At the r²SCAN with HSE06 band edges level, interstitial H in GeSiO4 in P3121 shows a (+/-) thermodynamic transition level above the valence band edge of 4.63 eV and a (+/-) thermodynamic transition level below the conduction band edge of 1.88 eV.

According to r²SCAN+rVV10 and r²SCAN, LaAlTe2 in Pm, No. 6 (remark: signs depend on the cell's orientation) has an e31 of -0.12 C/m², an e32 of -0.16 C/m², an e33 of 0.50 C/m² and an e35 of -0.08 C/m².

According to DFT (r2SCAN), InTaTeO5(TeO3) in Pca21, No. 29 has an atomic volume of 13.3 Å³ per atom.

At the DFT (r2SCAN) level, Li3Pt2In3 in R3m, No. 160 shows a 5d-projected local density of states at the Fermi level per eV per platinum atom of 0.24, a 5s-projected local density of states at the Fermi level per eV per indium atom of 0.065 and a 5p-projected local density of states at the Fermi level per eV per indium atom of 0.47.

At the r²SCAN+rVV10 level, fcc Au (100) on top of defect chalcopyrite ZnIn2Se4 (100) (remark: this method failed a lab check: work of separation) shows a work per unit area to separate the interface into two free surfaces of 0.898 J m⁻².

According to r²SCAN + SOC, MnNi4In in F-43m, No. 216 has a μ_orb of Mn (spins ∥ a) of 0.006 μB and a μ_orb of Ni (spins ∥ a) of 0.034 μB.

At the r²SCAN+rVV10 level, KNaZnS2 in C2/c shows a principal component of the electric field gradient at the sulfur site of -4.56 ×10²¹ V/m², a quadrupole asymmetry parameter for sulfur of 0.82, a S quadrupolar coupling constant CQ (absolute value) of 7.65 MHz and a highest pure quadrupole resonance frequency of sulfur of 4.23 MHz.

According to an estimate of Ce³⁺'s light (PBEsol ΔSCF and a learned potential's force constants), Ca2SiSe4 in Pnma has a predicted Stokes shift ΔS of the Ce³⁺ activator of 0.41 eV and an estimated bandwidth of each component of the Ce³⁺ emission doublet at 300 K of 246 meV.

At the DFT (r2SCAN) level, NaZnSiO3(OH) in P212121 shows a Zn quadrupolar coupling constant CQ (absolute value) of 9.06 MHz, a highest pure quadrupole resonance frequency of zinc of 2.65 MHz, a principal component of the electric field gradient at the hydrogen site of 2.40 ×10²¹ V/m², a quadrupole asymmetry parameter for hydrogen of 0.07, a H quadrupolar coupling constant CQ (absolute value) of 0.166 MHz and a highest pure quadrupole resonance frequency of hydrogen of 0.127 MHz.

At the DFT (r2SCAN) level, Sc4RhGa2Al in R-3m, No. 166 shows a spectral position of the reflectivity minimum of 470 nm and a dip reflectance of 45 %.

According to DFT-PBEsol, ordered Ga0.5Al1.5NAs in Cmm2, No. 35 has a lowest zone-centre optic mode frequency (negative when imaginary) of 101.4 cm-1.

According to optB88-vdW, Ni4Bi3PTe4 in P3m1 (remark: doubtful: it includes the strain energy of another functional's geometry) has a ΔHf of -0.13 eV per atom.

According to DFT (r2SCAN), COS in R3m, No. 160 has a n (E ⊥ c) of 1.459 and a refractive index for polarisation parallel to the c-axis of 1.825. Experimentally, COS (R3m) has a refractive index of 1.574 (film, at 670 nm, 50 K, two-angle laser interferometry).

At the derived from the RPA on the spins' coupling (on r²SCAN+U's orbitals) level, AgCoF6 in P-1, No. 2 (remark: too small to rank the orders) shows a RPA stabilisation of the most favourable antiparallel state with respect to the ferromagnet of -1 meV per magnetic atom.

According to r²SCAN+rVV10, Y6GaSb2 in P-62m has a (ρλ)_max (worst transport axis) of 61.8 ×10⁻¹⁶ Ω m² and a charge-current spin polarization Pj of 12 %.

At the DFT (r2SCAN) level, Ba3Pd2Ga4 in P-6m2, No. 187 shows an unscreened intraband plasma energy of 3.26 eV, a minimum Drude plasma frequency over polarization directions of 1.21 eV, a lowest plasmon energy of 9.85 eV, a LSPR quality factor −ε′/ε″ (λ = 633 nm) of 0.47, a solar absorptance αs (opaque) of 48 % and a daylight transmission at 10 nm thickness of 40 %.

According to hybrid DFT (HSE06), CuSc2ZrO in P4/mmm, No. 123 has an electronic density of states near the Fermi level (within about 0.2 eV) of 0.342 states/eV per atom, a polycrystalline shear modulus in the Voigt-Reuss-Hill approximation of 85.75 GPa, an isotropic Young's modulus in the Voigt–Reuss–Hill (VRH) scheme of 208.5 GPa, a C11 of 229.4 GPa, a C12 of 63.13 GPa and a C13 of 58.97 GPa.

At the r²SCAN+U level, MnCr2MoO8 in Cmmm, No. 65 shows an ωp of 1.56 eV, an rms band velocity at the Fermi level of 1.91 ×10⁵ m/s, a ρλ of 41.8 ×10⁻¹⁶ Ω m², a minimum plasma energy ħω_p of 1.12 eV, a maximum Drude plasma frequency of 1.83 eV and a figure of merit ρλ along the optimal transport axis of 32.1 ×10⁻¹⁶ Ω m².

At the MACE-MPA-0 (machine-learned potential) level, ordered Ba0.5Sr0.5O in P-3m1, No. 164 shows an atomic volume of 19.6 Å³ per atom.

According to PET-OMat-S (machine-learned potential), TiFeIrAl in F-43m, No. 216 has a polycrystalline shear modulus in the Voigt-Reuss-Hill approximation of 115.5 GPa, an isotropic Young's modulus in the Voigt–Reuss–Hill (VRH) scheme of 291.6 GPa, a C11 of 356.7 GPa, a C12 of 128.3 GPa, a C44 of 116.4 GPa and a highest Γ-point phonon frequency of the simulation cell of 330.1 cm-1.

According to DFT (r2SCAN), CaLaIrGe2 in C2/m, No. 12 has an avg. Bader vol. (Ca) of 14.8 Å3, an avg. Bader vol. (La) of 22.2 Å3, an avg. Bader vol. (Ir) of 27.9 Å3 and an avg. Bader vol. (Ge) of 26.2 Å3.

At the DFT (r2SCAN) level, Tm2Ni2Al in Immm, No. 71 shows a single-axis rms displacement u_rms (Tm, 0 K) of 0.034 angstrom, a single-axis rms displacement u_rms (Ni, 0 K) of 0.046 angstrom and a single-axis rms displacement u_rms (Al, 0 K) of 0.051 angstrom.

According to r²SCAN+SOC, MgZr2C in R-3m, No. 166 has a ΔHf of -0.60 eV per atom.

According to r²SCAN+U, RbCr3O8 in C2/m, No. 12 has an energy separation to the next valence band of the same spin of 0.06 eV.